{"formula": "monoclinic CuKPO4", "sg": "P21", "xc": "r²SCAN+U", "theoretical least direct gap [eV]": 2.22}
{"formula": "trigonal Be2YbAsP", "sg": "P3m1", "xc": "HSE06", "theoretical least direct gap [eV]": 1.37, "theoretical band gap with spin-orbit coupling [eV]": 0.44, "theoretical least direct gap with spin-orbit coupling [eV]": 0.89}
{"formula": "CuGaSi2As4", "sg": "I-4", "xc": "HSE06", "theoretical least direct gap [eV]": 1.29, "density [g/cm³]": 4.80, "energy above competing phases [meV/atom]": -16}
{"formula": "rhombohedral BaPdP2O8", "sg": "R-3", "xc": "HSE06", "theoretical least direct gap [eV]": 3.33, "theoretical band gap with spin-orbit coupling [eV]": 3.27}
{"formula": "tetragonal K2TeBr4", "sg": "I4/mmm", "xc": "HSE06", "theoretical least direct gap [eV]": 2.69}
{"formula": "trigonal Cu2SrTe2", "sg": "P-3m1", "xc": "HSE06", "theoretical least direct gap [eV]": 2.00, "theoretical band gap with spin-orbit coupling [eV]": 1.52, "theoretical least direct gap with spin-orbit coupling [eV]": 1.78}
{"formula": "ZnMn3Nb2O9", "sg": "P3c1", "xc": "r²SCAN+U", "theoretical least direct gap [eV]": 2.26}
{"formula": "monoclinic BeNdRbF6", "sg": "P21/m", "xc": "r2SCAN", "remark": "4f levels left out", "theoretical least direct gap [eV]": 8.26}
{"formula": "ZnBeSi2O6", "sg": "Ibam", "xc": "r2SCAN", "theoretical least direct gap [eV]": 5.13}
{"formula": "triclinic C12H12Cl3NO2", "sg": "P-1", "xc": "r²SCAN+rVV10", "theoretical least direct gap [eV]": 1.09}
{"formula": "C9H13NO4", "sg": "Cc", "xc": "r²SCAN+rVV10", "theoretical least direct gap [eV]": 3.79}
{"formula": "Ag8SiTe6", "sg": "Pmn21", "xc": "HSE06", "theoretical least direct gap [eV]": 1.19, "theoretical band gap with spin-orbit coupling [eV]": 1.01, "theoretical least direct gap with spin-orbit coupling [eV]": 1.01}
{"formula": "monoclinic Li2SeO4·H2O", "sg": "P21", "xc": "HSE06", "theoretical least direct gap [eV]": 6.41, "theoretical band gap with spin-orbit coupling [eV]": 6.40}
{"formula": "monoclinic TaCe2NaO6", "sg": "P21/c", "xc": "HSE06", "theoretical least direct gap [eV]": 3.53}
{"formula": "Nowotny chimney-ladder Tc4Si7", "xc": "HSE06", "theoretical least direct gap [eV]": 1.80, "theoretical band gap with spin-orbit coupling [eV]": 1.74}
{"formula": "monoclinic PaMg2Rb3O6", "sg": "C2/m", "xc": "HSE06", "theoretical least direct gap [eV]": 5.16, "theoretical band gap with spin-orbit coupling [eV]": 4.85, "theoretical least direct gap with spin-orbit coupling [eV]": 4.99}
{"formula": "Cs2FeGaS4", "sg": "C2", "xc": "r²SCAN+rVV10", "theoretical least direct gap [eV]": 1.67}
{"formula": "triclinic Ti7LaSrRb31O32", "sg": "P1", "xc": "r²SCANh", "theoretical least direct gap [eV]": 2.92, "density [g/cm³]": 3.94, "energy above competing phases [meV/atom]": 33}
{"formula": "Li2CuHgCl6", "sg": "P1", "xc": "r2SCAN", "theoretical least direct gap [eV]": 1.26, "theoretical band gap with spin-orbit coupling [eV]": 1.20}
{"formula": "trigonal In2Zn3S6", "sg": "P3m1", "case": "geometry optimized at the r²SCAN+rVV10 level", "observed": "band gap = 2.8 eV (optical absorption)", "xc": "B3LYP", "theoretical least direct gap [eV]": 1.03}
{"formula": "monoclinic ZrSm2Cs2S6", "sg": "C2/m", "xc": "HSE06", "remark": "4f levels left out", "theoretical least direct gap [eV]": 3.03}
{"formula": "triclinic Al8CO4N4", "sg": "P1", "xc": "HSE06", "theoretical least direct gap [eV]": 4.90}
{"formula": "triclinic C26H30N8NiS4", "sg": "P-1", "xc": "HSE06", "theoretical least direct gap [eV]": 2.37, "theoretical band gap with spin-orbit coupling [eV]": 2.36}
{"formula": "K2Cu2HfTe4", "sg": "C222", "xc": "HSE06", "theoretical least direct gap [eV]": 2.18}